Simulation summary

## SnCa2Te3 (P-3m1)
r²SCAN+rVV10 results
volume: 32.2 Å³/atom

## PuScCa2O6 (P21/c)
r2SCAN meta-GGA results
hole mass (at 25° from [101]): 4.6 m_e
hole mass (along b): 7.3 m_e
hole mass (at 11° from [10−1]): 20 m_e

## Re2AgNaO8 (C2/m)
r²SCAN+rVV10 results
nearest neighbours (Re–O): 1.73 Å
nearest neighbours (Na–O): 2.28 Å
nearest neighbours (Ag–O): 2.42 Å

## Ag5AuCd4 (P-1)
r2SCAN meta-GGA results
density: 10.69 g/cm³
energy above competing phases: 12 meV/atom
cohesive energy: 2.29 eV/atom
states at Fermi level: 0.27 per eV per atom

## ZnCo3Sc4 (P4/mmm)
r2SCAN meta-GGA results
permittivity at 633 nm (ε1): 5.0
permittivity at 633 nm (ε2): 13

## C4H14CdCl2N2O5S (P21)
r²SCAN+rVV10 results
hole mass (along b): 1.6 m_e

## Pb2H6Zn (P21/c)
optB88-vdW results
calculated smallest direct gap: 2.004 eV

## SnTi2Sr3O9 (P-3m1), uniaxial [11-20] strain of -3.6%
rigid-ion Morse (force field) results
energy relative to the unstrained cell: 13.38 meV/atom
uniaxial stress, positive in tension: -9.710 GPa

## Sn3Y10As3 (P-62m)
r2SCAN meta-GGA results
unscreened plasma energy of free electrons: 1.88 eV
least unscreened plasma energy over polarisations: 1.78 eV
lowest plasmon: 14.52 eV
sunlight absorbed by an opaque piece: 55 %
daylight through a 10 nm film: 33 %
width of hyperbolic range: 0.00 eV

## ordered ZrAsTe0.5Se0.5 (Imm2)
HSE06 hybrid DFT results
calculated band gap: 0.00 eV

## LiAs3O8 (Cmmm)
HSE06 hybrid DFT results
calculated least direct gap: 2.35 eV
calculated band gap with spin-orbit coupling: 2.35 eV

## Ge3C (R-3m)
HSEsol results
volume: 16.8 Å³/atom

## Li2ZrN2 (P-3m1)
DFT-LDA results
shear modulus: 128 GPa
Young's modulus: 300 GPa

## K3Y(BO3)2 (Pnnm), at 300 K
r2SCAN meta-GGA results
median speed (heat carriers): 2.1 km/s

## NbBiO4 (C2/c)
SevenNet-0+D3(BJ) (machine-learned potential) results
volume: 13.4 Å³/atom
measured: NbBiO4 (P-1): volume = 13.55 Å³/atom (diffraction)

## La3Cs3S3Te2Se (Cm)
r2SCAN meta-GGA results
remark: doubtful
mean electron mass: 0.60 m_e

## tetragonal Cu2HgSiTe4(001) covered by trigonal zirconium disulfide (0001)
r²SCAN+rVV10 results
work of separation: 0.389 J/m²
shortest distance across: 2.27 Å
interface dipole: 0.909 eV

## Al4AgLa5 (P4/mmm)
r2SCAN meta-GGA results
states at the Fermi level: 0.50 per eV per atom

## ordered Sn0.125Si0.875 (P-43m), wavelength: 580, thickness: 600, diameter: 10, bias: 0.5, gap: HSE06, bands: semilocal
a photodiode's simulation (drift-diffusion, with HSE06's gap and AMSET on r²SCAN's bands) results
photodiode bandwidth: 71.43 GHz
quantum efficiency at 580 nm: 60 %
bandwidth-efficiency product: 43.08 GHz
saturation current density: 9732.4 A/cm²

## Ba2Fe2GeO7 (P212121)
r²SCAN+U results
energy of the cheapest swap of two unlike atoms: 0.06 eV

## LaTeSe2O (P4/nmm), +1.5% biaxial strain in the (001) plane
DFT (PBEsol) results
density of states within about 0.2 eV of the Fermi level: 0.176 states/eV per atom
mean in-plane stress, positive in tension: 2.547 GPa

## MnCaRbI5 (C2/c)
r²SCAN+U+rVV10 results
energy above hull: 57 meV/atom
density: 3.89 g/cm³
formation energy with spin-orbit coupling: -1.382 eV/atom

## Al2La3Ge4 (C2/m)
r2SCAN meta-GGA results
permittivity at 633 nm (ε1): 1.4
permittivity at 633 nm (ε2): 22

## MgDyB4 (Cmmm), (221)-oriented surface
r2SCAN meta-GGA results
surface energy: 1.84 J/m2